When DyH₂ (110) [Fm3̄m]/Lu₂Ti₂O₇ (110) [Fd3̄m] is calculated with r2SCAN+rVV10 (remark: this method failed a lab check: work of separation), the ideal work of separation is 1.92 J/m².
When Sb2B2P3As [P3m1] is calculated with HSE06 hybrid DFT, the formation enthalpy is 0.0 eV atom⁻¹.
When ZrLaSbO₆ [P312] is calculated with PBE0, the low-frequency dielectric constant is 18.
We ran r2SCAN shifted to the HSE06 gap on AlAm3O6 [Cmc21] and found that its refractive index in the long-wavelength limit is 2.19, its ion-clamped dielectric constant is 4.78, its refractive index at 589 nm is 2.36, its optical birefringence (λ → ∞) is 0.042, its Δn(589 nm) is 0.066 and its V-number is 5.6.
We ran r2SCAN+rVV10 with HSE06 band edges on a S vacancy in BaS₃ [P2₁2₁2] (site 4c at 0.19 0.21 0.59, in the growth that favours it most) (remark: The perfect crystal gains by a distortion that a defect or a carrier set off in another calculation, so it is probably unstable at 0 K, and these numbers are for the undistorted form) and found that its E_form at the VBM (q = +2) is 0.80 eV, its E_form at the VBM (q = 0) is 0.66 eV, its E_form at the VBM (q = -1) is 2.51 eV and its E_form at the VBM (q = -2) is 3.71 eV.
When Pt3Ag [Cmmm] is calculated with r2SCAN meta-GGA, the DOS at the Fermi level (SOC included) is 0.81 per eV per atom.
We ran r2SCAN meta-GGA on In₈As [I4/mmm] and found that its average volume per atom is 26 Å3/atom.
When Na₆Fe₂C₄O₁₆S [Fddd] is calculated with r2SCAN+U, the effective mass of electrons is 15.00 m_e.
When GeSe (100) [Pnma]/Si₃N₄ (101̄0) [P6₃/m] is calculated with r2SCAN+rVV10, the ideal work of separation is 1.41 J/m², the shortest nearest-neighbour distance across the interface is 1.94 Å and the interface dipole Δ is -1.23 eV.
When Mg₃OSe₂ [Immm] is calculated with HSE06 hybrid DFT, the optical absorption threshold at 10 per micron is 4.672 eV, the reflectance at 589 nm is 16.30 %, the refractive index at 589 nm is 2.354, the extinction coefficient κ (λ = 589 nm) is 0.000, the refractive index at 193 nm is 3.279 and the extinction coefficient κ (λ = 193 nm) is 1.460.
We ran the RPA on formation and cohesion (on r2SCAN's orbitals) on L10 PdMn (remark: from α-Mn) and found that its ACFDT-RPA formation energy is -0.584 eV atom⁻¹.
Experiment gives GeO2 (P42/mnm) an electronic permittivity of 4.4 (along c). Experiment gives GeO2 (amorphous) a refractive index of 1.607 (at 589 nm). When GeO₂ [P2₁/c] is calculated with GGA-PBEsol, the lowest q = 0 optical phonon frequency ν_opt (minus sign if imaginary) is 31.56 cm-1, the relative permittivity εr (electronic contribution, averaged over directions) is 2.943 and the long-wavelength refractive index n∞ averaged over polarisation directions is 1.716.
We ran r2SCAN meta-GGA on In₃Pd₂Y₂ [C2/m] and found that its spectral reflectance R(λ) at 450 nm is 47 %, its spectral reflectance R(λ) at 550 nm is 53 %, its spectral reflectance R(λ) at 633 nm is 53 % and its spectral reflectance R(λ) at 650 nm is 54 %.
We ran r2SCAN with spin–orbit coupling on electron carriers in TiPb₄O₆ [Cc] and found that its peak relaxation-time-normalized power factor at room temperature is 8.5 ×10¹⁰ W/(m K² s) and its peak relaxation-time-normalized power factor at 600 K is 14 ×10¹⁰ W/(m K² s).
When AgCuHgGeS4 [I-4] is calculated with HSE06 with spin–orbit coupling, the σa/τ (undoped, 600 K) is 0.00023 ×10¹⁸ per Ω m s, the σa/τ (undoped, 900 K) is 0.013 ×10¹⁸ per Ω m s, the ratio of c-axis electrical conductivity to relaxation time at 600 K without doping is 0.00022 ×10¹⁸ per Ω m s and the ratio of c-axis electrical conductivity to relaxation time at 900 K without doping is 0.012 ×10¹⁸ per Ω m s.
When Zn₄Mg₈Sr [I4/mmm] is calculated with r2SCAN meta-GGA, the Re(ε) at 633 nm is -25 and the imaginary permittivity ε″ at 633 nm is 20.